DFT results

Fe12ZnN4 (space group Im-3, no. 204) / DFT-r2SCAN / max. atomic moment: 2.68 μB / magnetisation μ0M: 0.73 T / absolute DOS spin polarization at EF: 36 % / energy change from FM to the most stable non-FM ordering: -32 meV per magnetic atom
LiNiO2 (space group I4_1/amd, no. 141) / r2SCAN+U / max. atomic moment: 1.19 μB / magnetisation μ0M: 0.35 T / absolute DOS spin polarization at EF: 100 % / energy change from FM to the most stable non-FM ordering: 14 meV per magnetic atom
YMnFeSi2 (space group I-4m2, no. 119) / DFT-r2SCAN / max. atomic moment: 2.98 μB / magnetisation μ0M: 0.00 T / absolute DOS spin polarization at EF: 0.0 % / energy change from FM to the most stable non-FM ordering: -4 meV per magnetic atom
LaCr2Ge2 (space group I4/mmm, no. 139) / DFT-PBE / max. atomic moment: 2.62 μB / magnetisation μ0M: 0.00 T / absolute DOS spin polarization at EF: 0.0 % / energy change from FM to the most stable non-FM ordering: -217 meV per magnetic atom
BaGd2O4 (space group Fd-3m, no. 227) / DFT-r2SCAN / max. atomic moment: 6.86 μB / magnetisation μ0M: 0.00 T / energy change from FM to the most stable non-FM ordering: -4 meV per magnetic atom
CsMn2PO (space group I4mm, no. 107) / r2SCAN+rVV10 / max. atomic moment: 3.61 μB / magnetisation μ0M: 0.00 T / energy change from FM to the most stable non-FM ordering: -530 meV per magnetic atom
Lu3ZnC (space group Pm-3m, no. 221) / DFT-PBEsol / max. atomic moment: 0.18 μB / magnetisation μ0M: 0.11 T / absolute DOS spin polarization at EF: 52 %
Gd8Fe8Br3 (space group P3m1, no. 156) / r2SCAN+rVV10 (remark: the magnetic order is undecided) / max. atomic moment: 7.30 μB / magnetisation μ0M: 0.00 T / absolute DOS spin polarization at EF: 0.0 % / energy change from FM to the most stable non-FM ordering: -108 meV per magnetic atom
TiNbSe4 (space group R3m, no. 160) / r2SCAN+rVV10 (remark: the magnetic order is undecided) / max. atomic moment: 0.53 μB / magnetisation μ0M: 0.07 T / absolute DOS spin polarization at EF: 56 % / energy change from FM to the most stable non-FM ordering: 0.6 meV per magnetic atom
NiMnCr2O6 (space group R3, no. 146) / DFT-PBE / max. atomic moment: 2.62 μB / magnetisation μ0M: 0.84 T
Ti2SnB (space group P-6m2, no. 187) / DFT-r2SCAN (remark: the magnetic order is undecided) / max. atomic moment: 0.22 μB / magnetisation μ0M: 0.10 T / absolute DOS spin polarization at EF: 34 % / energy change from FM to the most stable non-FM ordering: 3 meV per magnetic atom
KNaTm2Pb4 (space group P4/mmm, no. 123) / DFT-r2SCAN (remark: 4f moments left out) / max. atomic moment: 0.11 μB / magnetisation μ0M: 0.01 T / absolute DOS spin polarization at EF: 0.0 % / energy change from FM to the most stable non-FM ordering: 9 meV per magnetic atom
Mn2ZnP2 (space group P-4m2) / DFT-r2SCAN / max. atomic moment: 3.90 μB / magnetisation μ0M: 0.00 T / energy change from FM to the most stable non-FM ordering: -356 meV per magnetic atom
ThMn3CoB (space group P6/mmm, no. 191) / DFT-r2SCAN / max. atomic moment: 2.91 μB / magnetisation μ0M: 1.31 T / absolute DOS spin polarization at EF: 32 % / energy change from FM to the most stable non-FM ordering: 51 meV per magnetic atom
SrEuMgH6 (space group P3m1, no. 156) / r2SCAN+rVV10 / max. atomic moment: 6.71 μB / magnetisation μ0M: 0.78 T / energy change from FM to the most stable non-FM ordering: 2 meV per magnetic atom
FeOCl·2H2O (space group Cmc2_1, no. 36) / r2SCAN+rVV10 / max. atomic moment: 3.55 μB / magnetisation μ0M: 0.00 T / energy change from FM to the most stable non-FM ordering: -277 meV per magnetic atom
Sc3MgCo2 (space group P4/mmm, no. 123) / DFT-r2SCAN / max. atomic moment: 1.32 μB / magnetisation μ0M: 0.11 T / absolute DOS spin polarization at EF: 86 % / energy change from FM to the most stable non-FM ordering: 12 meV per magnetic atom
CaFeO(BO3) (space group Pm, no. 6) / DFT-r2SCAN / max. atomic moment: 3.62 μB / magnetisation μ0M: 0.00 T / energy change from FM to the most stable non-FM ordering: -227 meV per magnetic atom
KMnSb (space group P4/nmm, no. 129) / DFT-PBE / max. atomic moment: 3.90 μB / magnetisation μ0M: 0.00 T / energy change from FM to the most stable non-FM ordering: -347 meV per magnetic atom [lab value: ordered moment = 4 μB (for Mn, 11 K, neutron powder diffraction)]
CoRe2O8 (space group C2/m, no. 12) / r2SCAN+rVV10 / max. atomic moment: 2.57 μB / magnetisation μ0M: 0.00 T [lab value: CoRe2O8 (P-3m1): saturation moment per atom = 0.1818 μB (powder, 2 K, VSM M-H curve to 9 T)]
Mn2CoGe (space group Imm2, no. 44) / DFT-r2SCAN / max. atomic moment: 3.50 μB / magnetisation μ0M: 0.00 T / absolute DOS spin polarization at EF: 0.0 % / energy change from FM to the most stable non-FM ordering: -43 meV per magnetic atom [lab value: Mn2CoGe (F-43m): saturation moment per atom = 0.7475 μB (polycrystal, 5 K, SQUID)]
Na3Mn2AuO6 (space group C2/m, no. 12) / r2SCAN+U+rVV10 / max. atomic moment: 3.29 μB / magnetisation μ0M: 0.00 T / energy change from FM to the most stable non-FM ordering: -46 meV per magnetic atom
AgF2 (space group Pbca, no. 61) / DFT-HSE06 / max. atomic moment: 0.59 μB / magnetisation μ0M: 0.00 T / energy change from FM to the most stable non-FM ordering: -45 meV per magnetic atom [lab value: ordered moment = 0.7 μB (powder, for Ag, neutron diffraction)]
MnZrO3 (space group R-3) / DFT-r2SCAN / max. atomic moment: 4.16 μB / magnetisation μ0M: 0.00 T / energy change from FM to the most stable non-FM ordering: -17 meV per magnetic atom